Task: estimate the r2SCAN meta-GGA result for Ca2Pd2Bi (C2/c).
Answer: density ρ 7.13 g cm⁻³, cohesive energy 3.72 eV atom⁻¹ and density of states at the Fermi level 0.40 per eV per atom

Q: What does r2SCAN+rVV10 give for CsHgInF6 (Pmmm, orthorhombic)?
A: The bulk modulus B_0 is 33 GPa.

When LaP (Fm-3m) is measured, the cohesive energy is 1050 kJ/mol (heats of formation). When LaP (cubic, Fm-3m) is measured, the density is 5.18 g/cm³ (theoretical density).
Task: estimate the r2SCAN meta-GGA result for LaP (P6_3/mmc, hexagonal).
Answer: density ρ 4.92 g cm⁻³ and cohesive energy 5.26 eV atom⁻¹

Q: What does r2SCAN meta-GGA give for FeCr4S8 (F-43m, cubic)?
A: The density ρ is 3.62 g cm⁻³, the cohesive energy is 4.13 eV atom⁻¹ and the density of states at the Fermi level is 0.50 per eV per atom.

Task: estimate the PBEsol+U result for ZnSiN2 (P3m1).
Answer: hole effective mass (harmonic mean over directions) 0.720 m₀

Task: estimate the r2SCAN+rVV10 result for Cs2TlCl6 (Fm-3m, cubic).
Answer: density ρ 4.20 g cm⁻³, E_compound − E_competing phases 91 meV/atom, cohesive energy 2.80 eV atom⁻¹ and density of states at the Fermi level 0.70 per eV per atom

Task: estimate the r2SCAN+D4 result for Ir3Se2Br5 (P-1, triclinic).
Answer: magnetization M 0.00 μB/atom

Task: estimate the r2SCAN meta-GGA result for Ca2TiF6 (P-3m1).
Answer: formation energy from the elements -3.89 eV atom⁻¹

Task: estimate the DFT (PBEsol) result for TeO3 (R-3c) (+3.38% shear strain between [0001] and [11-20]).
Answer: lowest ω_opt(Γ) (< 0 if imaginary) 194.8 cm^-1

Task: estimate the AM05 result for B2 HfOs.
Answer: Drude plasma energy ħω_p averaged over directions 4.546 eV, ρ × λ (directional average) 22.21 10⁻¹⁶ Ω m², ν_VRH 0.279, longitudinal wave velocity of the polycrystalline aggregate 4.747 km s⁻¹, S-wave velocity of the polycrystalline material 2.630 km s⁻¹ and Debye temperature Θ_D from the average sound velocity 341.9 K

Q: What does DFT (PBEsol) give for InAl2P2As (I-4m2, tetragonal)?
A: The lowest ω_opt(Γ) (< 0 if imaginary) is 77.78 cm^-1, the mean clamped-ion dielectric constant is 9.534, the isotropic average of the lattice thermal conductivity tensor at 300 K is 25.09 W/(m K), the in-plane (⊥ c) lattice thermal conductivity at 300 K is 29.16 W/(m K), the average lattice thermal conductivity of the isotopically pure crystal at 300 K is 25.15 W/(m K) and the polarization-averaged long-wavelength refractive index is 3.088.

Q: What does DFT (PBE) give for Sc3Al(BO3)4 (R32)?
A: The magnetization M is 0.00 μB/atom.

Q: What does r2SCAN meta-GGA give for SrHgPb (P63/mmc)?
A: The spectral width of the hyperbolic region is 0.00 eV, the chroma C* is 8, the lightness in CIE L*a*b* colour space is 82, the CIELAB a* is 2, the CIELAB yellow-blue coordinate b* is 8 and the lowest of the three principal plasma energies is 1.16 eV.

As measured, La2S3 (Pnma) has a volume of 25.78 Å³/atom (diffraction).
Q: What does r2SCAN+rVV10 give for La2S3 (Cmc2_1, orthorhombic)?
A: The atomic volume is 25.4 A^3/atom.

Q: What does r2SCAN+D3(BJ) give for BN (P63/mmc)?
A: The energy relative to zinc blende is 1872 meV/atom.

When Li2SrMn2N2 (I41/amd) is measured, the band gap is 0 eV (tetragonal, Li4SrN2-type, metallic, no gap).
Task: estimate the r2SCAN meta-GGA result for Li2SrMn2N2 (I4_1/amd, tetragonal).
Answer: calculated energy band gap 0.00 eV